Computed values

With DFT-r2SCAN, we obtain for Rh$_2$SnAs (space group P2$_1$/m, no. 11) a ΔE$_{hull}$ of 31 meV atom⁻¹, an energy of cohesion of 4.80 eV/atom, a density of states at the Fermi energy of 0.18 per eV per atom, a band value of the electronic specific heat coefficient of 1.72 mJ/(mol K²), a calculated density of 9.71 g/cm^3 and a formation enthalpy with spin-orbit coupling of -0.545 eV/atom. With r²SCAN+rVV10, we obtain for amorphous Si$_{64}$C$_{26}$O$_{10}$ (density 2.358 g/cm³) (remark: a learned potential made the glass) a vibrational entropy at 300 K of 1.80 k_B per atom and a zero-point energy per atom of 83.1 meV atom⁻¹. Calculations on cubic perovskite barium lithium fluoride (LiBaF3) with DFT-r2SCAN yield a C$_v$(50 K) of 21.5 J/(mol K), a C$_v$(100 K) of 56.0 J/(mol K), a C$_v$(200 K) of 95.0 J/(mol K), a C$_v$(298 K) of 109.0 J/(mol K), a C$_v$(600 K) of 120.5 J/(mol K) and a C$_v$(1000 K) of 123.0 J/(mol K). Calculations on Cr3NiN (space group P-4m2) with PBEsol+DMFT yield a Sommerfeld parameter γ of 22.275 mJ/(mol K²). With PBEsol+DMFT, we obtain for Ta$_4$Cr (space group I4/m, no. 87) a Sommerfeld parameter γ of 14.730 mJ/(mol K²). With DFT-r2SCAN, we obtain for scandium orthovanadate (ScVO$_4$) (space group P2/c, no. 13) a C$_v$(50 K) of 10.2 J/(mol K), a C$_v$(100 K) of 37.8 J/(mol K), a C$_v$(200 K) of 83.4 J/(mol K), a C$_v$(298 K) of 108.6 J/(mol K), a C$_v$(600 K) of 136.2 J/(mol K) and a C$_v$(1000 K) of 144.6 J/(mol K). Calculations on Cu5Au6Si (space group Immm) with DFT-r2SCAN yield a ΔE$_{hull}$ of 48 meV atom⁻¹, an energy of cohesion of 3.73 eV/atom, a density of states at the Fermi energy of 0.29 per eV per atom, a band value of the electronic specific heat coefficient of 8.2 mJ/(mol K²), a calculated density of 14.39 g/cm^3 and a formation enthalpy with spin-orbit coupling of -0.015 eV/atom. Calculations on PdIn$_2$ (space group Fm$\bar{3}$m, no. 225) with r²SCAN, harmonic yield a first phonon band gap edge ratio from r2SCAN (upper/lower, 1 when there is no gap) of 1, a zero-point energy (r2SCAN) of 20.8 meV atom⁻¹ and a phonon entropy at 298 K calculated with r2SCAN of 127.8 J/(mol K). Calculations on YbRu2P2 (space group I4/mmm) with DFT-r2SCAN yield a ΔE$_{hull}$ of 0.0 meV atom⁻¹, an energy of cohesion of 5.37 eV/atom, a density of states at the Fermi energy of 0.45 per eV per atom, a band value of the electronic specific heat coefficient of 5.35 mJ/(mol K²), a calculated density of 9.33 g/cm^3 and a formation enthalpy with spin-orbit coupling of -1.096 eV/atom. Calculations on Y(SeO$_3$)$_2$ (space group P2$_1$/c, no. 14) with DFT-r2SCAN yield a vibrational contribution to the entropy at 50 K of 18.0 J/(mol K), a vibrational contribution to the entropy at 100 K of 58.5 J/(mol K), a vibrational contribution to the entropy at 200 K of 136.8 J/(mol K), a vibrational contribution to the entropy at 298 K of 198.9 J/(mol K), a vibrational contribution to the entropy at 600 K of 333.0 J/(mol K) and a vibrational contribution to the entropy at 1000 K of 441.9 J/(mol K). With r²SCAN+rVV10, we obtain for SrLa$_2$Se$_3$ (space group Immm, no. 71) a ΔE$_{hull}$ of 38 meV atom⁻¹, an energy of cohesion of 5.36 eV/atom, a density of states at the Fermi energy of 0.44 per eV per atom, a band value of the electronic specific heat coefficient of 6.24 mJ/(mol K²) and a calculated density of 5.82 g/cm^3. In experiments on CuI (F-43m), the linear thermal expansion coefficient is 19.2 10⁻⁶/K, the heat capacity is 54.06 J/(mol K) (powder, 298.15 K, low-temperature data of King et al.) and the standard entropy is 96.7 J/(mol K) (298 K). With PET-OMAD-S (machine-learned potential), we obtain for gamma-CuI (space group F-43m) an orientation-averaged linear thermal expansion coefficient α$_L$(300 K) of 13.06 ppm/°C, an average Grüneisen parameter at 300 K of 1.246, an isobaric heat capacity at 300 K of 49.30 J/(mol K) and a third-law entropy at 298.15 K of 89.82 J/(mol K).